Simulation summary

[r2SCAN+U] hexagonal Mo₃HfGaO₈ [P6₃mc]: net magnetic moment μ = 0.00 Bohr magnetons per atom
[DFT-r2SCAN] orthorhombic MnCdBaO₄ [Fmm2]: net magnetic moment μ = 0.00 Bohr magnetons per atom
[DFT-r2SCAN] monoclinic CaNF [C2/m]: net magnetic moment μ = 0.00 Bohr magnetons per atom
[r2SCAN+U] monoclinic CrPtCoO₆ [C2/c]: net magnetic moment μ = 0.33 Bohr magnetons per atom
[DFT-r2SCAN] tetragonal Fe₂HfSc [P4/mmm]: net magnetic moment μ = 0.00 Bohr magnetons per atom
[PBEsol+SOC] rhombohedral NiCoO₃ [R3̄]: net magnetic moment μ = 0.20 Bohr magnetons per atom
[DFT-r2SCAN] tetragonal IrUSi₃ [I4mm]: net magnetic moment μ = 0.54 Bohr magnetons per atom; vs measured: saturation moment per atom 0.132 μB (single crystal, in a saturating field, along c, 2 K, magnetisation)
[DFT-PBEsol] tetragonal CoRh₂Mo [I4/mmm], (100) surface plane, t_film = 3.8 Å: net magnetic moment μ = 0.00 Bohr magnetons per atom